Crystal & Symmetry & System & lab value & Theory & Result \\
\hline
ordered In₀.₂₅Ga₀.₇₅As₀.₂₅P₀.₂₅Sb₀.₅ & #24 & - & - & GW (G₀W₀@r²SCAN) & calculated direct gap Eg,dir 0.707 eV \\
BeCd₃Se₂Te₂ & #25 & constrained to the BeHg₃Se₂Te₂ lattice & - & HSE & calculated direct gap Eg,dir 1.466 eV; median of the optical transition energies 5.494 eV \\
ordered Sc₀.₅In₀.₂₅Al₀.₂₅N & #160 & - & - & GGA-PBEsol & calculated direct gap Eg,dir 1.534 eV \\
Ga2SeS & R3m & sheet, 1 layer & - & r²SCAN & calculated direct gap Eg,dir 2.883 eV \\
Li2NaTaS4 & P-42m & +4.5% biaxial strain in the (001) plane & - & PBEsol0 & calculated direct gap Eg,dir 5.066 eV \\
Pb2SSe & R3m & - & PbS0.5Se0.5 (alloy, Fm-3m): band gap 0.33 eV (300 K) & HSE & calculated direct gap Eg,dir 1.442 eV \\
Pb₃ZnS₄ & #215 & - & - & HLE16 & calculated direct gap Eg,dir 2.531 eV \\
Rb₂CaMgAs₂ & #115 & - & - & HSE & calculated direct gap Eg,dir 1.884 eV \\